With r²SCAN, we obtain for In<sub>5</sub>P<sub>3</sub>As<sub>2</sub> [Imm2, #44] a formation energy from the elements of -0.38 eV/atom.
With SOGGA11, we obtain for Sc2RuNi [Fm-3m] a formation energy from the elements of -0.55 eV/atom.
Calculations on HfVInC [P-6m2] with r²SCAN yield a formation energy from the elements of -0.56 eV/atom.
Calculations on pyrite-type manganese ditelluride with PET-OMat (a learned potential that was trained on PBE), at its own relaxed structure and not DFT's yield a formation energy from the elements of -0.16 eV/atom. In the lab, it shows a formation enthalpy of -124.7 kJ/mol (powder, 298 K, EMF with liquid electrolyte).
With AM05, we obtain for La<sub>2</sub>RhSe [R-3m, #166] (remark: doubtful: it includes the strain energy of another functional's geometry) a formation energy from the elements of -1.23 eV/atom.
Calculations on Cu<sub>2</sub>NiSn [Fm-3m, #225] with r²SCAN yield a formation energy from the elements of 0.07 eV/atom. In experiments on Cu2NiSn (alloy, Fm-3m), the formation enthalpy is -56.39 kJ/mol (298 K, tin solution drop calorimetry).
With DFT-LDA, we obtain for Ga<sub>5</sub>In<sub>2</sub>P<sub>4</sub>Sb<sub>3</sub> [R3m, #160] (remark: doubtful: it includes the strain energy of another functional's geometry) a formation energy from the elements of -0.12 eV/atom.
With r2SCAN+U, we obtain for NiV(PO<sub>4</sub>)<sub>2</sub> [P2<sub>1</sub>/m, #11] a formation energy from the elements of -2.27 eV/atom.
Calculations on Sn<sub>2</sub>AsI [R-3m, #166] with r2SCAN+rVV10+SOC yield a formation energy from the elements of -0.26 eV/atom.
Calculations on C3H3N7O3 [P-1] with SevenNet-0+D3(BJ) (machine-learned potential) (remark: doubtful: it relaxed to a cell whose proportions differ from the given one's by over 8%) yield a formation energy from the elements of -0.07 eV/atom.
With optB86b-vdW, we obtain for K<sub>3</sub>InBr<sub>4</sub> [I4/mmm, #139] (remark: doubtful: it includes the strain energy of another functional's geometry) a formation energy from the elements of -1.73 eV/atom.
With DFT-LDA, we obtain for Sn<sub>4</sub>S<sub>2</sub>SeTe [R3m, #160] (remark: doubtful: it includes the strain energy of another functional's geometry) a formation energy from the elements of -0.44 eV/atom.
With vdW-DF-cx, we obtain for ZrSnS<sub>3</sub> [Pnma, #62] a formation energy from the elements of -1.19 eV/atom.
With r²SCAN, we obtain for La<sub>4</sub>Ru<sub>2</sub>Sn [Cc, #9] a formation energy from the elements of -0.45 eV/atom.
With r2SCAN+rVV10, we obtain for La<sub>6</sub>GeSb<sub>2</sub> [Amm2, #38] a formation energy from the elements of -0.97 eV/atom.
Calculations on Hf<sub>2</sub>Ta<sub>2</sub>InGa [P2/m, #10] ((1+1) SL) with PET-OMat-S (machine-learned potential) yield a formation energy from the elements of -0.09 eV/atom.
Calculations on K3Cu2MnCl9 [P-3m1] with r2SCAN+U yield a formation energy from the elements of -1.50 eV/atom.
Calculations on Rb2LiInAs2 [Ibam] with r2SCAN+rVV10 yield a formation energy from the elements of -0.70 eV/atom.
With r2SCAN+U, we obtain for Fe<sub>2</sub>In<sub>3</sub>GaO<sub>9</sub> [Cmcm, #63] a formation energy from the elements of -1.89 eV/atom.
With r²SCAN, we obtain for Zr<sub>3</sub>NiRhAuAl<sub>3</sub> [P-6, #174] a formation energy from the elements of -0.79 eV/atom.
With r²SCAN, we obtain for NP-LaPdSn a formation energy from the elements of -0.97 eV/atom.
Calculations on ScPtPd<sub>2</sub> [P4/mmm, #123] with r²SCAN yield a formation energy from the elements of -0.97 eV/atom.
Calculations on Ba6SbB3S12 [P21/c] with r2SCAN, corrected for spin-orbit coupling yield a formation energy from the elements of -1.64 eV/atom.
Calculations on HfGe<sub>2</sub>O<sub>6</sub> [C2/c, #15] with r2SCAN+rVV10 yield a formation energy from the elements of -2.46 eV/atom.
With GGA-PBEsol, we obtain for Al5P2As2N [R3m] a formation energy from the elements of -0.46 eV/atom.
Calculations on Ti<sub>5</sub>Sn<sub>3</sub>As [P6<sub>3</sub>/mcm, #193] with r²SCAN yield a formation energy from the elements of -0.59 eV/atom.
Calculations on VHf<sub>2</sub>Pt<sub>2</sub>S<sub>10</sub> [P-3m1, #164] with r2SCAN+rVV10 (remark: doubtful: it includes the strain energy of another functional's geometry) yield a formation energy from the elements of -1.15 eV/atom.
With r²SCAN, we obtain for HfNbN<sub>2</sub> [P4/mmm, #123] a formation energy from the elements of -1.50 eV/atom.
With r²SCAN, we obtain for Ce<sub>2</sub>MnN<sub>3</sub> [Immm, #71] a formation energy from the elements of -1.48 eV/atom. Measurements on it find a formation enthalpy of -928 kJ/mol (oxide-melt drop solution calorimetry).
Calculations on Cs<sub>2</sub>KNp<sub>2</sub>O<sub>7</sub> [P-1, #2] with r2SCAN+U yield a formation energy from the elements of -2.75 eV/atom.
With r²SCAN, we obtain for Li<sub>3</sub>Pd<sub>2</sub>Ga [I4<sub>1</sub>/amd, #141] a formation energy from the elements of -0.51 eV/atom.
Calculations on Pu<sub>2</sub>InGa [P4/mmm, #123] with PET-OMat-S (machine-learned potential) yield a formation energy from the elements of -0.32 eV/atom.